DFT results

According to r2SCAN+SOC, rubidium yttrium zinc chloride (RbYZnCl$_6$) (P$\bar{3}$1c, #163) has a r2SCAN band gap with spin-orbit coupling of 5.02 eV.
According to r2SCAN+SOC, TiTeO3F2 (P21/m) has a r2SCAN band gap with spin-orbit coupling of 3.34 eV.
According to r2SCAN+SOC, Cu$_2$ZnGeSe$_2$S$_2$ (Fmm2, #42) has a r2SCAN band gap with spin-orbit coupling of 0.39 eV. In the lab, Cu2ZnGeSe2S2 (alloy, I-4) shows a band gap of 1.69 eV (film, external quantum efficiency edge).
According to r2SCAN+SOC, palladium selenide (PdSe$_2$) (P2$_1$/c, #14) has a r2SCAN band gap with spin-orbit coupling of 0.45 eV. As measured, PdSe2 (layered pentagonal, Pbca) has a band gap of 0.5 eV (optical transmission and reflection).
At the r2SCAN+SOC level, Hf3Ni3Sb4 (I-43d) shows a r2SCAN band gap with spin-orbit coupling of 0.60 eV.
According to r2SCAN+SOC, zinc rhodium fluoride (ZnRhF$_5$) (C2/c, #15) has a r2SCAN band gap with spin-orbit coupling of 1.36 eV.
At the r2SCAN+SOC level, cesium rubidium strontium bromide (CsRb$_2$SrBr$_5$) (Immm, #71) shows a r2SCAN band gap with spin-orbit coupling of 4.44 eV.
At the r2SCAN+SOC level, potassium lead oxide (K$_6$PbO$_5$) (I4mm, #107) shows a r2SCAN band gap with spin-orbit coupling of 1.95 eV.
According to r2SCAN+SOC, InSnBr$_2$Cl (Imm2, #44) has a r2SCAN band gap with spin-orbit coupling of 0.79 eV.
According to r2SCAN+SOC, BaSi$_2$As$_2$ (P4$_2$mc, #105) has a r2SCAN band gap with spin-orbit coupling of 0.53 eV.